First-principles data

We ran PET-OMat-S (machine-learned potential) on GdGa3O6 (space group R3) (+2.4% uniaxial strain along [0001], other dimensions held) and found that its lowest Γ-point phonon frequency excluding acoustic modes (imaginary reported as negative) is 117.5 cm⁻¹. As measured, TlAgTe2 (I-4m2) has a volume of 29.23 Å³/atom (diffraction). We ran PBEsol on TlAgTe$_2$ (space group I$\bar{4}$m2, #119) and found that its volume is 28.0 Å³ per atom. We ran r²SCAN on the neutral V$_{\mathrm{O}}$ defect in Zr$_3$GeO$_8$ (space group I$\bar{4}$2m, #121) (under O-rich conditions, 8i site with fractional coordinates 0.21, 0.21, 0.41) and found that its unrelaxed formation energy E$_f$ is 5.31 eV and its total moment difference (final − initial) is 0.0 μB. When HfZrO$_4$ (space group P$\bar{4}$m2, #115) is calculated with r²SCAN, the refractive index n$_⊥$ for polarisation normal to c is 2.253 and the index of refraction for c-polarized light is 2.133. When Li$_3$Sc$_3$SiS$_8$ (space group R$\bar{3}$m, #166) is calculated with r²SCAN, the computed direct band gap is 1.02 eV. When InAl$_2$P$_2$Bi (space group Cm, #8) is calculated with PBEsol, the effective mass of electrons is 0.07 mₑ. We ran r2SCAN+rVV10 with HSE06 band edges on Ca on La's site in La2S3 (space group Pnma) (site 4c at 0.14 0.25 0.2, in the growth that favours it most) (remark: further charges may be stable) and found that its ΔH$_f$ (E$_F$ = E$_{VBM}$ + E$_g$/2) is 0.87 eV. We ran r²SCAN on ZrPdIn$_5$ (space group P4/mmm, #123) and found that its hyperbolic bandwidth is 0.00 eV and its mean ε2 over 800–2500 nm (interband only, no Drude term) is 31. We ran r²SCAN on ZrPt$_2$Cu (space group Pmmn, #59) and found that its average Bader volume of Zr is 11.9 Å³, its average Bader volume of Pt is 19.5 Å³ and its average Bader volume of Cu is 12.0 Å³. When Zr5Si3 on InGaP2(001) is calculated with r²SCAN, the interface energy per unit area is -0.473 J m⁻². We ran r²SCAN on the neutral V$_{\mathrm{O}}$ defect (6-fold site) in BaTi$_4$O$_6$ (space group P4/mmm, #123) (33-atom host supercell) and found that its electronic DOS in a window of about ±0.4 eV centered on the Fermi energy is 0.446 states/eV per atom. When β′-TaRu(111) on a cubic NdB$_6$(111) substrate is calculated with r2SCAN+rVV10, the separation work is 3.27 J m⁻², the minimum interfacial distance is 2.12 angstrom and the work function difference (TaRu minus NdB$_6$) is 0.56 eV. We ran r²SCAN on La4AuC (space group C2/c) and found that its 450 nm reflectance is 50 %, its 550 nm reflectance is 54 %, its 633 nm reflectance is 54 % and its 650 nm reflectance is 54 %. We ran r2SCAN+rVV10 on Li$_3$Mg$_3$SbAs$_2$ (space group Imm2, #44) and found that its volume is 20.9 Å³ per atom. When MgZnTe$_2$ (space group Pmc2$_1$, #26) is calculated with r2SCAN+rVV10 and r2SCAN, the elastic tensor component C$_{44}$ is 14.9 GPa, the elastic tensor component C$_{55}$ is 13.7 GPa and the elastic tensor component C$_{66}$ is 15.1 GPa. When HgIn4Se3 (space group Pmn21) is calculated with r2SCAN+rVV10, the volume is 32.2 Å³ per atom.